Simulation summary

formula, symmetry, method, constant-volume heat capacity at 50 K [J/(mol K)], constant-volume heat capacity at 100 K [J/(mol K)], constant-volume heat capacity at 200 K [J/(mol K)], constant-volume heat capacity at 298 K [J/(mol K)], constant-volume heat capacity at 600 K [J/(mol K)], constant-volume heat capacity at 1000 K [J/(mol K)], observed
SrScAsH2, Cmcm, r2SCAN, 22.0, 49.5, 70.5, 84.0, 108.0, 118.0, -
Ba2NdRuO6, C2/m, r2SCAN, 55, 113, 178, 208, 237, 245, -
In2(C2O4)(SeO3)2·4H2O, P-1, r²SCAN+rVV10, 81, 190, 325, 409, 532, 599, -
tetragonal digallium pentatelluride (Ga2Te5), "I4/m, #87", r²SCAN+rVV10, 84.7, 135.8, 162.4, 168.7, 172.9, 174.3, -
rhombohedral MgSO3·6H2O, "R3, #146", r²SCAN+rVV10, 48, 113, 207, 276, 386, 453, -
stannite-type copper manganese tin sulfide (Cu2MnSnS4), -, r2SCAN, 58.4, 112.0, 165.6, 182.4, 195.2, 197.6, -
monoclinic Tb3Si2S8I, "C2/c, #15", r2SCAN, 95, 186, 273, 307, 337, 344, -
KAlH4, Pnma, r2SCAN, 27.0, 48.0, 69.0, 84.0, 113.4, 131.4, -
rhombohedral CuAl2Cr3Se8, "R3m, #160", r2SCAN, 81, 200, 295, 322, 342, 347, -
monoclinic CuBSeS, "Cc, #9", r2SCAN, 17.2, 40.8, 68.4, 81.6, 94.4, 97.6, -
FeVSbO6, P42nm, r²SCAN+U, 13.5, 53.1, 123.3, 163.8, 205.2, 216.9, -
orthorhombic CuMgVO4, "Cmcm, #63", r2SCAN, 23.1, 57.4, 107.1, 132.3, 160.3, 169.4, -
monoclinic B13N2, "C2/m, #12", r2SCAN, 3, 18, 84, 159, 288, 339, -
orthorhombic bismuth triborate (BiB3O6), -, r2SCAN, 18, 42, 91, 134, 203, 230, BiB3O6 (C2): heat capacity 169 J/(mol K) (323 K)
TlCuPO4, C2/c, r2SCAN, 37.8, 65.8, 102.2, 124.6, 155.4, 166.6, -
monoclinic sodium thiosulphate (Na2S2O3), "P2_1/c, #14", r2SCAN, 34.3, 74.2, 112.0, 131.6, 157.5, 167.3, heat capacity 146 J/(mol K) (298 K)
In2Se2S, C2/m, r²SCAN+rVV10, 47.0, 86.0, 111.5, 118.5, 123.0, 124.0, -
tetragonal MnZr(AsO4)2, "I-4m2, #119", r²SCAN+U, 29, 92, 175, 218, 271, 288, -
CdAlCl4, P-1, r²SCAN+rVV10, 58.2, 93.6, 123.6, 135.6, 145.8, 148.2, -
tetragonal Zn2SiS4, "I-42m, #121", r2SCAN, 35.7, 79.8, 130.2, 150.5, 168.0, 172.2, -
hexagonal Ba3Fe2TiO9, "P6_3mc, #186", r²SCAN+U, 51, 136, 252, 306, 354, 366, -
orthorhombic LiIn(CN2)2, "Pbcn, #60", r2SCAN, 21.6, 60.8, 109.6, 133.6, 166.4, 183.2, -
rhombohedral Mg3Ga2Se6, "R3, #146", r²SCAN+rVV10, 87, 165, 233, 254, 270, 273, -
monoclinic AgTaO2F2, "P2_1/m, #11", r2SCAN, 37.2, 70.8, 105.6, 122.4, 141.0, 146.4, -
monoclinic KSbO2, "C2/c, #15", r2SCAN, 25.2, 48.8, 72.8, 84.4, 95.2, 98.0, -
O3-potassium chromium disulfide (KCrS2), -, r2SCAN, 16.8, 49.6, 81.2, 90.4, 97.2, 98.8, -
SmOF, Pnma, r2SCAN, 12.9, 31.8, 53.7, 63.3, 71.4, 73.5, -
gibbsite (aluminium hydroxide) (Al(OH)3), -, r²SCAN+rVV10, 4.9, 20.3, 57.4, 85.4, 125.3, 143.5, "heat capacity 93.1 J/(mol K) (298.15 K, calorimetry)"
Rb2AgCl3, Pnma, r²SCAN+rVV10, 78.6, 120.6, 141.0, 145.8, 148.8, 149.4, -
orthorhombic lead magnesium tungstate (Pb2MgWO6), "Pnma, #62", r2SCAN, 55, 104, 169, 201, 234, 244, -
hexagonal Ca3BN3, "P6_3/m, #176", r2SCAN, 12.6, 47.6, 98.7, 126.0, 158.2, 168.0, -
orthorhombic LaBiAl2O6, "Imm2, #44", r2SCAN, 31, 73, 147, 188, 231, 242, -